DFT (r2SCAN) run on Cu2GaSe3 [Cc] finished: plasma energy ħω_p = 2.71 eV, root-mean-square Fermi velocity = 3.55 ×10⁵ m/s, resistivity–mean free path product (ρλ) = 25.6 ×10⁻¹⁶ Ω m², ω_p,min = 2.35 eV, maximum Drude plasma frequency = 3.10 eV, resistivity–mean free path product along the best axis = 19.3 ×10⁻¹⁶ Ω m²
DFT (r2SCAN) run on Na3Sb3O6(AsO4)2 [P2_1/c, no. 14] finished: elastic stiffness C44 = 74.0 GPa, elastic stiffness C55 = 51.6 GPa, elastic stiffness C66 = 37.5 GPa, elastic stiffness C15 = 6.1 GPa, elastic stiffness C25 = -15.8 GPa, elastic stiffness C35 = -28.5 GPa
r²SCAN+rVV10 run on BiAsS3 [Pnma, no. 62] finished: theoretical density = 5.09 g cm⁻³, E_hull (compound itself excluded from the hull) = 45 meV atom⁻¹, atomization energy per atom = 3.24 eV atom⁻¹
HSE06 + SOC run on YScN2 [R-3m, no. 166] finished: relaxation-time-normalized electrical conductivity of the undoped crystal parallel to the a axis at 600 K = 0.00079 ×10¹⁸ per Ω m s, relaxation-time-normalized electrical conductivity of the undoped crystal parallel to the a axis at 900 K = 0.033 ×10¹⁸ per Ω m s, undoped electrical conductivity over relaxation time along the c axis at 600 K = 0.00080 ×10¹⁸ per Ω m s, undoped electrical conductivity over relaxation time along the c axis at 900 K = 0.033 ×10¹⁸ per Ω m s
r²SCAN+rVV10 with HSE06 band edges run on cubic Ge(110)/cubic GaAs(110) heterojunction finished: valence band discontinuity ΔE_v (positive if higher in Ge) = 0.59 eV, conduction band discontinuity ΔE_c (positive if higher in Ge) = -0.05 eV [observed: the interface of Ge with GaAs: valence band offset = 0.56 eV (Ge's edge is the higher), conduction band offset = 0.268 eV (GaAs's edge is the higher, 300 K)]
DFT (r2SCAN) run on W2MoMn3B4 [Amm2] finished: maximum local moment m_max = 2.44 μB, saturation magnetization = 0.00 T, modulus of the electron spin polarization P(E_F) = 0.00 %, min(E_non-FM) − E_FM = -5 meV per magnetic atom
DFT (r2SCAN) run on CaPdAl3 [Pnma, no. 62] finished: formation energy from the elements = -0.59 eV atom⁻¹
DFT (r2SCAN) run on MgCdZn2TeSe3 [Cm, no. 8], strained +1.5% in shear between [010] and [001] finished: calculated direct gap E_g,dir = 1.724 eV
DFT (r2SCAN) run on perovskite CuSeO3 finished: average on-site harmonic force constant for copper = 180 N/m, average on-site harmonic force constant for selenium = 497 N/m, average on-site harmonic force constant for oxygen = 222 N/m
HSEsol run on CsKZrF6 [P312, no. 149], (10-10) biaxial strain, ε_∥ = -4.5%, ε_⊥ = 0 finished: calculated energy gap = 9.06 eV
MACE-MPA-0 (machine-learned potential) run on Ti2NbSn [Cmcm] finished: bulk modulus B_0 = 132 GPa
DFT (r2SCAN) run on MnFePd4Ga2 [P4/mmm] finished: number of 3d electrons per manganese atom in filled states = 5.4, occupied Mn 3d band center relative to the Fermi level = -3.40 eV, number of 3d electrons per iron atom in filled states = 6.5, occupied Fe 3d band center relative to the Fermi level = -3.59 eV, number of 4d electrons per palladium atom in filled states = 9.3, occupied Pd 4d band center relative to the Fermi level = -3.67 eV
DFT (r2SCAN) run on DyAl3 [R-3m, no. 166] finished: interband part of Im ε(ω) at a photon energy of 3 eV = 19, interband part of Im ε(ω) at a photon energy of 5 eV = 7.3
r²SCAN+rVV10 run on CsCu2ICl2 [P2_1/m, no. 11] finished: modulus of rigidity (G) = 7.5 GPa, Young's modulus E = 20.0 GPa, ν = 0.33, theoretical density = 4.61 g cm⁻³, bulk modulus = 18.0 GPa, universal anisotropy = 2.1
r²SCAN+SOC run on HfZr2Se3Te3, As_Te center (site 3 of 3) in a sheet, 1 of 9 replaced finished: WF = 5.44 eV
DFT (r2SCAN) run on Zr5Ru3 [P4/mmm] finished: reflectivity (450 nm) = 56 %, reflectivity (550 nm) = 56 %, reflectivity (633 nm) = 53 %, reflectivity (650 nm) = 53 %
MACE-MPA-0 (machine-learned potential) run on Ni [Fm-3m, no. 225], -0.75% uniaxial strain parallel to [111] finished: atomic volume = 10.9 Å^3/atom [observed: unstrained Ni (Fm-3m): volume = 10.94 Å³/atom (diffraction)]
PET-MAD-S 1.6 (machine-learned potential) run on SrMg2H6 [P-31m, no. 162], -1.5% biaxial strain parallel to (11-20) (remark: without LO-TO splitting) finished: ω_max(Γ) = 1376 1/cm
hybrid DFT (HSE06) run on EuCdPb [P6_3mc, no. 186] finished: calculated energy gap = 0.00 eV
DFT (r2SCAN) run on Co2ZrGe [Pnma, no. 62] finished: ΔE for the lowest-energy site swap of two unlike atoms = 1.21 eV
DFT (r2SCAN) run on TiGa2 [Cmmm, no. 65] finished: product of resistivity and electron mean free path along the least favourable axis = 25.5 ×10⁻¹⁶ Ω m²
DFT (r2SCAN) run on Na2P2S6 [P2_1/m, no. 11] finished: modulus of rigidity (G) = 5.4 GPa, Young's modulus E = 14.3 GPa, ν = 0.32, theoretical density = 2.07 g cm⁻³, bulk modulus = 12.8 GPa, universal anisotropy = 4.6
HSE06+D3 run on C2H4S2 [Pna2_1, no. 33], strained +0.75% in shear between [010] and [100] finished: nearest-neighbor distance averaged over all atoms = 1.274 angstrom, shortest C–neighbor distance in the first coordination shell = 1.088 angstrom, maximum first-shell bond length around carbon = 1.715 angstrom
HSE06 + SOC run on LaYZn2As2O2 [P4mm, no. 99], electrons finished: S at carrier concentration 1e+18 cm⁻³ and T = 300 K = -363 μV/K, S at carrier concentration 1e+19 cm⁻³ and T = 300 K = -184 μV/K, S at carrier concentration 1e+20 cm⁻³ and T = 300 K = -98 μV/K, S at carrier concentration 1e+21 cm⁻³ and T = 300 K = -41 μV/K
DFT (r2SCAN) run on YNiCuGa2 [I-4m2, no. 119] finished: CIELAB lightness = 76, a* value = -1, b* coordinate in CIELAB colour space = 9, C* value in CIELAB color space = 9
hybrid DFT (HSE06) run on BaFeF4 [Cmc2_1, no. 36] finished: calculated energy gap = 3.92 eV
DFT (PBEsol) run on Ti2Au2In3Ga [Fmmm] finished: atomic volume = 18.0 Å^3/atom
hybrid DFT (HSE06) run on amorphous Zr33.33O66.67, Se_Zr center (remark: this method missed its lab check; a learned potential made the glass) finished: spread (1σ) across sites of the vertical defect level above E_v for charge +2 to +1 = 0.27 eV, spread (1σ) across sites of the vertical defect level above E_v for charge +1 to +2 = 0.32 eV, spread (1σ) across sites of the vertical defect level above E_v for charge +1 to 0 = 0.32 eV, spread (1σ) across sites of the vertical defect level above E_v for charge -1 to 0 = 0.23 eV
DFT (r2SCAN) run on δ-U2Ti finished: width of the hyperbolic frequency range = 0.00 eV, interband ε_2 averaged over 800–2500 nm = 87
Boltzmann equation in r²SCAN, with Ca's mass set to 24.3 run on CaGa10O16 [R3m, no. 160], temperature: 300, mass of: Ca, mass: 24.3 finished: wave-like tunneling fraction of the lattice thermal conductivity at room temperature from the Boltzmann transport equation in r2SCAN with the mass of one element altered = 17.07 %, four-phonon contribution to the total scattering rate of heat-carrying phonons at room temperature with one element's mass modified (BTE, r2SCAN) = 7.5 %, mean free path Λ_50 at which the normalized cumulative κ_lat reaches 0.5 (r²SCAN BTE, one element's mass modified, T = 300 K) = 35.0 nm, lattice thermal conductivity along the a axis at room temperature from the Boltzmann transport equation in r2SCAN with the atomic mass of one element changed = 4.14 W/(m·K), κ_l,b (300 K, BTE, r2SCAN, mass substitution on one element) = 4.14 W/(m·K), κ_ph ∥ c (300 K, phonon BTE, DFT-r2SCAN, modified mass for one element) = 5.78 W/(m·K)
DFT (r2SCAN) run on Y3Co11B4 [P6/mmm], (10-11) surface, ending in YCo2B2 over Co finished: WF = 4.01 eV
vdW-DF-C09 run on (100)-oriented Rh3Pt surface [I4/mmm, no. 139], t_film = 3.8 Å finished: N(E) within ~0.2 eV of E_F = 2.249 states/eV per atom